Simulation summary

| Compound | Symmetry | System | Functional | Remark | Basal-plane resistivity due to electron-phonon scattering at 300 K [uOhm cm] | ρ$_c$ (phonon-limited, 300 K) [uOhm cm] | λ$_{ep}$ | 300 K electron mean free path [nm] | experiment |
|---|---|---|---|---|---|---|---|---|---|
| Si2 Ta2 V1 | P4/mbm | - | r²SCAN | - | 43.50 | 86.49 | 0.562 | 3.070 | - |
| B4 Hf1 Ta1 | P6/mmm | - | r²SCAN | - | 6.075 | 7.255 | 0.397 | 14.81 | - |
| Al5 Co1 Y1 | P4/mmm | cell parameters taken from ScCoAl$_5$ | r²SCAN | - | 6.607 | 20.73 | 0.174 | 20.97 | - |
| Cu1 Pd1 | P$\bar{6}$m2 | - | r²SCAN | - | 3.321 | 4.000 | 0.136 | 25.91 | Cu1 Pd1 (Pm-3m): resistivity 5.48 μΩ cm (polycrystal, 295 K, resistometry) |
| Ag2 Au1 Sn1 | I$\bar{4}$m2 | - | r²SCAN | - | 10.59 | 14.65 | 0.353 | 13.41 | - |
| Ca2 Ni3 Sn1 | R$\bar{3}$m | - | r²SCAN | - | 39.55 | 17.67 | 0.377 | 5.240 | - |
| Ga1 Hf2 Nb1 | P4/mmm | - | r²SCAN | - | 32.67 | 102.5 | 0.853 | 2.408 | - |
| La2LiZnSi2 | P-6m2 | - | r²SCAN | - | 89.77 | 107.5 | 0.586 | 2.871 | - |
| Hf1 Mg1 Sb1 | P4/nmm | - | r²SCAN | - | 10.73 | 127.8 | 0.119 | 20.65 | - |
| Mg2 Pd3 Sc1 | P4/mmm | - | r²SCAN | - | 8.413 | 6.447 | 0.250 | 13.77 | - |
| Ti2AlC | R-3m | - | PBEsol | - | 11.60 | 48.64 | 0.191 | 11.99 | Ti2AlC (P63/mmc): resistivity 22.7 μΩ cm (ceramic) |
| Hf2NbGe | P4/mmm | - | r²SCAN | - | 31.99 | 47.89 | 0.551 | 3.788 | - |
| Ca4CdAs | P4/mmm | - | r²SCAN | - | 23.00 | 99.69 | 0.185 | 11.24 | - |
| BaZn3Si | I4mm | - | r²SCAN | - | 26.03 | 31.12 | 0.576 | 5.873 | - |
| Al4 Cu1 Ti1 | P4/mmm | - | r²SCAN | - | 17.32 | 27.24 | 0.414 | 6.904 | - |
| Co1 Pt1 Si4 | R$\bar{3}$m | - | r²SCAN | - | 10.28 | 16.60 | 0.275 | 15.89 | - |
| Co1 Ge1 W1 | P6$_3$mc | - | PBEsol | doubtful | 115.1 | 71.98 | 0.898 | 1.490 | - |
| Au1 Si3 Sr1 | I4mm | - | PBEsol | - | 14.96 | 61.32 | 0.408 | 9.390 | - |